Reported measurements

BaMgC2O6 (R32, hexagonal axes, 30 atoms per cell, diffraction) by measurement -> unit cell volume 366.3 Å³
CsI (Pm-3m, Z = 1, 298 K) by measurement -> unit cell volume 95.31 Å³
KLiS (P4/nmm, Z = 2, X-ray diffraction) by measurement -> unit cell volume 129.8 Å³
Cs4U3Mo3O20 (P1, Z = 1, diffraction) by measurement -> unit cell volume 562.8 Å³
Ni2MnSn (Cu2MnAl type, Fm-3m, 16 atoms per cell) by measurement -> unit cell volume 222.2 Å³
Al2NiO4 (Fd-3m, Z = 8, powder) by measurement -> unit cell volume 521.5 Å³
YTc2 (MgZn2 type (C14), P63/mmc, 12 atoms per cell) by measurement -> unit cell volume 221.2 Å³
SbSI (Pnma, Z = 4, diffraction) by measurement -> unit cell volume 353.9 Å³
KCaCO3F (P-6m2, 7 atoms per cell, 295 K, diffraction) by measurement -> unit cell volume 100.4 Å³
LaMn2Si2 (ThCr2Si2 type, I4/mmm, Z = 2, powder, X-ray diffraction) by measurement -> unit cell volume 179.6 Å³
BaGe4Rh2S6 (Pbca, 52 atoms per cell, 293 K, diffraction) by measurement -> unit cell volume 1024 Å³
SmMgGa (P-62m, 9 atoms per cell, diffraction) by measurement -> unit cell volume 210.8 Å³
Zn2SiO4 (willemite, R-3, hexagonal axes, 126 atoms per cell) by measurement -> unit cell volume 1567 Å³
VSi2 (hexagonal, P6222, 9 atoms per cell) by measurement -> unit cell volume 117.3 Å³
WB (tetragonal, I41/amd, 16 atoms per cell) by measurement -> unit cell volume 163.4 Å³
Cs2Cu3SnF12 (rhombohedral high-temperature phase, R-3m, hexagonal axes, 54 atoms per cell, 200 K, hexagonal setting, TOF neutron powder diffraction) by measurement -> unit cell volume 892.7 Å³
Pd2MnSb (L2_1, Fm-3m, 16 atoms per cell, x-ray analysis) by measurement -> unit cell volume 265.6 Å³
Cu3Au (Pm-3m, 4 atoms per cell) by measurement -> unit cell volume 52.52 Å³
C16H18Cu3N2O18P4 (P-1, 61 atoms per cell, 295 K, diffraction) by measurement -> unit cell volume 619 Å³
Al4SiC4 (hexagonal, Al/Si disordered on 2a sites, P63mc, Z = 2, 300 K, neutron powder diffraction) by measurement -> unit cell volume 201.6 Å³
Cu2ZnSnS4 (kesterite, I-4, 16 atoms per cell, X-ray diffraction) by measurement -> unit cell volume 319.5 Å³
LaHg (A2, possibly ordered as B2, Pm-3m, Z = 1) by measurement -> unit cell volume 56.62 Å³
Nd3Te4 (Th3P4 type, I-43d, 28 atoms per cell) by measurement -> unit cell volume 838.6 Å³
LiCaBO3 (Pbca, Z = 8, diffraction) by measurement -> unit cell volume 494.5 Å³
C7NClF4 (Pca21, Z = 4, 180 K, diffraction) by measurement -> unit cell volume 736.7 Å³
Rb2NaTmCl6 (P4/nbm, 40 atoms per cell, diffraction) by measurement -> unit cell volume 1175 Å³
TaSi2 (C40, P6422, Z = 3, single crystal, single-crystal X-ray diffraction) by measurement -> unit cell volume 130.2 Å³
C6H4O2NSCl3 (P21/c, 68 atoms per cell, 299 K, diffraction) by measurement -> unit cell volume 987 Å³
V3Co (A15, Pm-3n, Z = 2) by measurement -> unit cell volume 102.6 Å³
Sr(CoGe)2 (I4/mmm, Z = 2, powder XRD) by measurement -> unit cell volume 177 Å³
Yb3Se4 (Pnma, Z = 4, diffraction) by measurement -> unit cell volume 718 Å³
CaCu3Mn4O12 (cubic perovskite-like, Im-3, Z = 2, X-ray diffraction) by measurement -> unit cell volume 379.7 Å³